DFT results

Lu6FeBi2 in P-62m by r²SCAN -> maximum local moment m_max 2.43 μB, saturation magnetic polarisation J_s 0.05 T, absolute value of the spin polarization at E_F 58 %, min(E_non-FM) − E_FM 25 meV per magnetic atom
intermetallic SmFeAl in Amm2 by r²SCAN (remark: 4f moments left out) -> maximum local moment m_max 2.81 μB, saturation magnetic polarisation J_s 0.00 T, absolute value of the spin polarization at E_F 0.0 %, min(E_non-FM) − E_FM -65 meV per magnetic atom
α-AgF2 in Pbca by rev-vdW-DF2 -> maximum local moment m_max 0.32 μB, saturation magnetic polarisation J_s 0.00 T, min(E_non-FM) − E_FM -13 meV per magnetic atom; vs measured: ordered moment = 0.7 μB (powder, for Ag, neutron diffraction)
nickel iridium silicide (NiIr3Si2) in P-3m1 by r²SCAN -> maximum local moment m_max 0.38 μB, saturation magnetic polarisation J_s 0.08 T, absolute value of the spin polarization at E_F 14 %, min(E_non-FM) − E_FM 6 meV per magnetic atom
radium cobalt fluoride (Ra2CoF6) in I4/mmm by r2SCAN+U -> maximum local moment m_max 2.59 μB, saturation magnetic polarisation J_s 0.00 T, min(E_non-FM) − E_FM -32 meV per magnetic atom
LiNbIrSn in F-43m by r²SCAN -> maximum local moment m_max 0.74 μB, saturation magnetic polarisation J_s 0.18 T, absolute value of the spin polarization at E_F 99 %, min(E_non-FM) − E_FM 55 meV per magnetic atom
Au1 N1 Rb1 Te1 U1 in P4/nmm by r²SCAN (remark: the magnetic order is undecided) -> maximum local moment m_max 1.42 μB, saturation magnetic polarisation J_s 0.00 T, absolute value of the spin polarization at E_F 0.0 %
manganese silver oxide (MnAg7O2) in C2/m by r²SCAN -> maximum local moment m_max 3.08 μB, saturation magnetic polarisation J_s 0.00 T, absolute value of the spin polarization at E_F 0.0 %, min(E_non-FM) − E_FM -36 meV per magnetic atom
cesium molybdenum chloride (Cs3Mo2Cl9) in R3m by r2SCAN+rVV10 -> maximum local moment m_max 1.69 μB, saturation magnetic polarisation J_s 0.00 T
CeCoPt4Si in P4/mmm by r²SCAN -> maximum local moment m_max 1.32 μB, saturation magnetic polarisation J_s 0.00 T, absolute value of the spin polarization at E_F 0.0 %, min(E_non-FM) − E_FM -5.9 meV per magnetic atom
LaCrS3 in Pnma by r2SCAN+rVV10 -> maximum local moment m_max 2.71 μB, saturation magnetic polarisation J_s 0.00 T, min(E_non-FM) − E_FM -10 meV per magnetic atom
yttrium cobalt iodide (Y7CoI12) in R-3 by r2SCAN+U+rVV10 (remark: the magnetic order is undecided) -> maximum local moment m_max 1.39 μB, saturation magnetic polarisation J_s 0.00 T, min(E_non-FM) − E_FM 0.0 meV per magnetic atom
cobalt oxide (Co7O12) in R-3 by r2SCAN+rVV10 -> maximum local moment m_max 2.71 μB, saturation magnetic polarisation J_s 0.50 T
thorium uranium nitride (ThUN2) in I41/amd by r²SCAN -> maximum local moment m_max 1.65 μB, saturation magnetic polarisation J_s 0.00 T, absolute value of the spin polarization at E_F 0.0 %, min(E_non-FM) − E_FM -20 meV per magnetic atom
strontium magnesium germanide (Sr2MgGe2) in P4/mbm by r²SCAN -> maximum local moment m_max 0.05 μB, saturation magnetic polarisation J_s 0.04 T, absolute value of the spin polarization at E_F 21 %
Cu2ZnTcO6 in Fmmm by r²SCAN -> maximum local moment m_max 0.54 μB, saturation magnetic polarisation J_s 0.00 T, absolute value of the spin polarization at E_F 0.0 %
manganese cobalt rhodium arsenide (Mn2Co2RhAs) in P-3m1 by r²SCAN -> maximum local moment m_max 3.50 μB, saturation magnetic polarisation J_s 1.55 T, absolute value of the spin polarization at E_F 100 %, min(E_non-FM) − E_FM 114 meV per magnetic atom
sodium manganese arsenide (NaMn2As2) in P-3m1 by r²SCAN -> maximum local moment m_max 3.82 μB, saturation magnetic polarisation J_s 0.00 T, absolute value of the spin polarization at E_F 0.0 %, min(E_non-FM) − E_FM -168 meV per magnetic atom
NaMoF4 in C2/c by HSE06 -> maximum local moment m_max 1.62 μB, saturation magnetic polarisation J_s 0.00 T
iron fluoride (FeF3) in Im-3 by HSE06 -> maximum local moment m_max 4.12 μB, saturation magnetic polarisation J_s 0.00 T, min(E_non-FM) − E_FM -147 meV per magnetic atom; vs measured: FeF3 (R-3c): saturation magnetisation = 0.004 T (300 K, weak net moment of antiferromagnet); FeF3 (pyrochlore, Fd-3m): ordered moment = 3.32 μB (for Fe, neutron diffraction)
FeMoO4 in Cmmm by r2SCAN+U -> maximum local moment m_max 3.98 μB, saturation magnetic polarisation J_s 0.00 T, min(E_non-FM) − E_FM -80 meV per magnetic atom
iron vanadium oxide (FeVO4) in F-43m by r2SCAN+U -> maximum local moment m_max 3.78 μB, saturation magnetic polarisation J_s 0.00 T, min(E_non-FM) − E_FM -18 meV per magnetic atom; vs measured: FeVO4 (P-1): ordered moment = 4.51 μB (for Fe, the largest of three sites, along the ellipse's major axis, at 2 K, by neutron diffraction)
CuF2 in Pbca by r²SCAN -> maximum local moment m_max 0.74 μB, saturation magnetic polarisation J_s 0.00 T, min(E_non-FM) − E_FM -23 meV per magnetic atom; vs measured: CuF2 (P21/c): ordered moment = 0.75 μB (for Cu, at 1.9 K, by neutron diffraction, on a powder)
Cl2 F4 Fe1 Na2 in C2/m by r2SCAN+U -> maximum local moment m_max 4.00 μB, saturation magnetic polarisation J_s 0.00 T
Li1 Mn1 O4 Si1 in Imma by r²SCAN -> maximum local moment m_max 3.23 μB, saturation magnetic polarisation J_s 0.00 T, min(E_non-FM) − E_FM -22 meV per magnetic atom
CuPt6S14 in P-1 by r²SCAN (remark: the magnetic order is undecided) -> maximum local moment m_max 0.25 μB, saturation magnetic polarisation J_s 0.03 T, min(E_non-FM) − E_FM 0.0 meV per magnetic atom
LiFePO4 in Cmcm by PBE -> maximum local moment m_max 3.37 μB, saturation magnetic polarisation J_s 0.00 T, absolute value of the spin polarization at E_F 0.0 %, min(E_non-FM) − E_FM -11 meV per magnetic atom; vs measured: LiFePO4 (olivine, Pnma): ordered moment = 3.93 μB (single crystal, for Fe, 10 K, single-crystal neutron diffraction); LiFePO4 (orthorhombic olivine, Pnma): saturation moment per atom = 0.6286 μB (single crystal, in a saturating field, 5 K, pulsed-field magnetization)
melilite Sr2FeSi2O7 by r²SCAN -> maximum local moment m_max 3.28 μB, saturation magnetic polarisation J_s 0.00 T, min(E_non-FM) − E_FM -5 meV per magnetic atom
MnCoAs in F-43m by r²SCAN -> maximum local moment m_max 3.45 μB, saturation magnetic polarisation J_s 0.82 T, absolute value of the spin polarization at E_F 98 %, min(E_non-FM) − E_FM 106 meV per magnetic atom
NaV7O8 in Fm-3m by r²SCAN -> maximum local moment m_max 2.09 μB, saturation magnetic polarisation J_s 0.00 T, absolute value of the spin polarization at E_F 0.0 %, min(E_non-FM) − E_FM -321 meV per magnetic atom
Mn3 O12 Si4 in P4/nbm by r2SCAN+U+rVV10 -> maximum local moment m_max 4.38 μB, saturation magnetic polarisation J_s 0.00 T, min(E_non-FM) − E_FM -0.9 meV per magnetic atom
Co4 P3 Si1 in Pm by r²SCAN -> maximum local moment m_max 0.12 μB, saturation magnetic polarisation J_s 0.05 T, absolute value of the spin polarization at E_F 37 %, min(E_non-FM) − E_FM 2 meV per magnetic atom